Computed values

1. Fe2RuAl3 (space group No. 123): SevenNet-l3i5 (machine-learned potential) mean atomic volume 12.3 Å3/atom
2. Dy(OH)2Br (space group No. 11): r²SCAN+rVV10 mean atomic volume 12.4 Å3/atom
3. GaB2NP2 (space group No. 156): DFT-HSE06 mean atomic volume 11.7 Å3/atom
4. V2CrRuN4 (space group No. 156): DFT-PBEsol mean atomic volume 8.5 Å3/atom
5. PbB2ZrO6 (space group R-3): LAK mean atomic volume 12.6 Å3/atom
6. Ba3Ga3Ge2SbO14 (space group No. 150): DFT-r2SCAN mean atomic volume 14.6 Å3/atom
7. GdPdCd (space group No. 189): DFT-r2SCAN mean atomic volume 22.0 Å3/atom [observed: volume = 21.67 Å³/atom (diffraction)]
8. HgInAlSe4 (space group No. 82): HSE06+D3 mean atomic volume 26.3 Å3/atom
9. Hf2VNi2Pd2As4 (space group No. 6): DFT-r2SCAN mean atomic volume 16.3 Å3/atom
10. BaY3Si2 (space group P21/m): DFT-r2SCAN mean atomic volume 28.3 Å3/atom
11. ordered Ga0.75Al0.25N (space group No. 160), [11-20] axis strained uniaxially by -0.8%: GFN1-xTB (tight binding) mean atomic volume 12.7 Å3/atom
12. ordered In0.6Ga0.4As0.2Sb0.8 (space group No. 8): DFT-r2SCAN mean atomic volume 31.2 Å3/atom
13. Al3P2As (space group No. 8): DFT-PBEsol mean atomic volume 21.2 Å3/atom
14. ordered Hf0.5Zr0.25Ti0.25N (space group No. 187): PET-MAD-S 1.6 (machine-learned potential) mean atomic volume 11.1 Å3/atom
15. YCoZn4 (space group No. 216): DFT-PBEsol mean atomic volume 14.9 Å3/atom
16. InGa2BSb4 (space group R3m), at 2 GPa: DFT-PBEsol mean atomic volume 26.3 Å3/atom